Computed values

At the HSE06 level, BiRuS (P21/c, no. 14) shows a calculated band gap of 1.02 eV.
At the r²SCAN+rVV10 level, C4H6Cl4N2Te (P-1) shows a hole mass (at 4° from the normal to the bc plane) of 6.1 m_e, a hole mass (at 15° from c) of 8.4 m_e and a hole mass (at 15° from b) of 28 m_e.
At the r²SCAN+rVV10 level, FePt(100) on a SnO2(100) substrate (remark: this method failed a lab check: work of separation) shows a work of separation of 2.05 J/m².
According to rVV10, NbSnPtSe6 (R3, no. 146) has an energy of formation of -0.41 eV per atom.
At the r²SCAN level, LaRhBi (P-62m, no. 189) shows a volume of 24.4 Å³ per atom.
According to r²SCAN, Ca2AgCuF8 (P-1) has a volume of 13.3 Å³ per atom.
At the HSE06 level, phosphorus at the sulfur position (P_S) in P-copper(I) tetrathiomolybdate shows a transition level above valence band (0/-1) of 1.09 eV and a transition level below conduction band (0/-1) of 0.74 eV.
At the r²SCAN+U level, orthorhombic bismuth chromite shows an energy above hull of 20 meV/atom, a density of 8.80 g/cm³ and a formation energy with spin-orbit coupling of -1.754 eV/atom. Experiment gives BiCrO3 (perovskite, C2/c) a density of 8.715 g/cm³ (from unit-cell volume).
At the r²SCAN+rVV10 level, SbTe3 (P4/mmm) shows a width of hyperbolic range of 0.00 eV and a mean interband ε2 from 800 to 2500 nm of 36.
At the r²SCAN+rVV10 level, C10H10ClN3O2S (Cc) shows a quadrupole coupling size (Cl) of 76.1 MHz and a highest NQR line (Cl) of 38.2 MHz.
At the PBEsol level, UAsS (I4/mmm) shows an elastic constant C13 of 47.62 GPa, an elastic constant C33 of 188.2 GPa, an elastic constant C44 of 62.80 GPa, a largest spin moment on one atom of 1.804 μB, a Poisson's ratio (Hill average) of 0.262 and a longitudinal speed of sound in a polycrystal of 4.355 km/s. Experiment gives UAsS (P4/nmm) an ordered moment of 1.24 μB (for U, by neutron scattering).
At the r²SCAN level, MnRh2Ir5 (I4/mmm, no. 139) shows an elastic constant (C11) of 488 GPa, an elastic constant (C12) of 227 GPa, an elastic constant (C13) of 208 GPa, an elastic constant (C33) of 487 GPa, an elastic constant (C44) of 218 GPa and an elastic constant (C66) of 225 GPa.
According to r²SCAN, CsCl-type VRu(110) (4.2 Å thick) has a surface energy of 2.43 J/m².
According to PBEsol+DMFT, HfFe5 (F-43m, no. 216) (uniaxially strained by +1.2% along [110]) has a calculated band gap of 0.00 eV.
At the HSE06 level, tin at the indium position (Sn_In) in Ag2InAlO4 (P-3m1, no. 164) shows a transition level above valence band (+1/0) of 1.99 eV and a transition level below conduction band (+1/0) of 0.06 eV.
According to HSE06, the Y 3d5/2 core level of CrB-type YGe has a binding energy from the Fermi level of 154.89 eV.
According to r²SCAN, ZnSbF6 (R-3) has a nearest neighbours (Zn–F) of 2.02 Å and a nearest neighbours (Sb–F) of 2.04 Å.
According to r²SCAN+rVV10, Rb2(N3)I (P4/mbm) has an energy above hull of 0.0 meV/atom, a cohesive energy of 3.66 eV/atom, a density of 3.68 g/cm³ and a formation energy with spin-orbit coupling of -0.737 eV/atom.
At the r²SCAN with HSE06 band edges level, a vacant tantalum site (Va_Ta) in magnesium ditantalate (MgTa2O6) (P42/mnm, no. 136) (Δμ at the growth limit of lowest defect ΔHf) shows a formation energy with Fermi level at valence band top (charge 0) of 7.68 eV, a formation energy with Fermi level at valence band top (charge -1) of 9.26 eV, a formation energy with Fermi level at valence band top (charge -2) of 10.96 eV, a formation energy with Fermi level at valence band top (charge -3) of 12.77 eV and a formation energy with Fermi level at valence band top (charge -4) of 13.77 eV.
According to PBEsol, Ca2CoNi2 (C2/m, no. 12) (remark: not the ground state) has a volume of 17.3 Å³ per atom.
At the r²SCAN level, Sr2Mn3Bi2O2(001) (I4/mmm, no. 139) (Bi termination above 2 Mn) shows a work function of 4.97 eV.
At the r²SCAN level, Rb2PbTe3O12 (R-3m, no. 166) shows an energy of formation of -1.28 eV per atom.
According to r²SCAN+rVV10, K6YbBr8 (Fm-3m, no. 225) has a mean electron mass of 0.40 electron masses.
At the r²SCAN+rVV10 with HSE06 band edges level, P-3m1 ZrS2(0001) on Fm-3m PbTe(100) shows a valence offset (film less substrate) of -1.47 eV and a conduction offset (film less substrate) of -0.180 eV.
At the r²SCAN+rVV10 level, Na(100) on a SrO(100) substrate shows a shortest distance across of 2.49 Å and an interface dipole of 1.55 eV.
According to r²SCAN+rVV10, C7H5N (Pc) has a vibrational free energy (50 K) of 206 meV/atom, a vibrational free energy (100 K) of 205 meV/atom, a vibrational free energy (200 K) of 199 meV/atom, a vibrational free energy (298 K) of 190 meV/atom, a vibrational free energy (600 K) of 142 meV/atom and a vibrational free energy (1000 K) of 41 meV/atom.
According to r²SCAN+rVV10, Yb(100) on a BaMoO4(001) substrate (remark: this method failed a lab check: work of separation) has a work of separation of 1.86 J/m².
At the r²SCAN level, monoclinic double perovskite Sr2CaMoO6 (at T = 300 K) shows a cubic forces at classical thermal displacements percent of harmonic of 16, a four phonon percent of heat carrying phonons scattering of 11 and a tunnelling percent of conductivity of 19.
At the r²SCAN+rVV10 level, Sn2TeSe2 (Immm, no. 71) shows an energy of formation of -0.30 eV per atom.
At the HSE06 level, TiTaMnPt (F-43m, no. 216) shows a lowest optical phonon at the zone centre (negative if imaginary) of 121.4 cm⁻¹.
At the SevenNet-l3i5 (machine-learned potential) level, LaTiPt2Zn (I-4m2, no. 119) (+2.25% biaxial strain in (100), no Poisson relaxation) shows a lowest optical phonon at the zone centre (negative if imaginary) of 18.40 cm⁻¹.
According to MACE-MPA-0 (machine-learned potential), Li2Pb (Cmcm, no. 63) (remark: without LO-TO splitting) has a top optical phonon of 331 cm⁻¹.